| formula | space group | case | theory | calculated band gap [eV] | experiment |
|---|---|---|---|---|---|
| TaTi3S4Se4 | P3m1, trigonal | with the lattice vectors of TaMo3S4Se4 | HSE06+D3(BJ) | 0.00 | - |
| KLuTe2 | R-3m, rhombohedral | - | HSE06 hybrid DFT | 2.00 | - |
| ScNbPt2Sn2 | Pmn21, orthorhombic | - | HSE06 hybrid DFT | 0.90 | - |
| Zr3Ir4 | R-3 | - | r2SCAN meta-GGA | 0.00 | - |
| K3TaSe4 | Pnma | - | HSE06 hybrid DFT | 3.05 | - |
| K6OI2Cl2 | C2/m, monoclinic | - | HSE06 hybrid DFT | 3.00 | - |
| Rb4GaI5 | I4, tetragonal | - | RS-DDH+SOC | 5.12 | - |
| IrCoGeSi | Pmn21 | on the lattice of IrPdGeSi | optB86b-vdW | 0.00 | - |
| ordered PtSn0.5Ge0.5Se | P21, monoclinic | -4.5% (001) biaxial strain | HSE06 hybrid DFT | 0.85 | - |
| ordered Rb1.5K0.5WS4 | P-3m1, trigonal | - | HSE06 hybrid DFT | 2.94 | - |
| Sn2VTe4 | P-1, triclinic | - | DFT (PBEsol) | 0.00 | - |
| KAlSe2 | C2/c, monoclinic | - | HSE06 hybrid DFT | 3.77 | - |
| Sc3RhAl3Sn2 | P-62m, hexagonal | - | HSE06 hybrid DFT | 0.00 | - |
| ScAlGe | Cmcm | (100) surface, 9.8 Å film | mBEEF | 0.00 | - |
| CaRu2 | Cmcm | - | r2SCAN meta-GGA | 0.00 | - |
| BaMgF4 | Cmcm, orthorhombic | - | HSE06 hybrid DFT | 9.54 | BaMgF4 (Cmc21): optical gap 9.5 eV (absorption onset from transmission and excitation spectra) |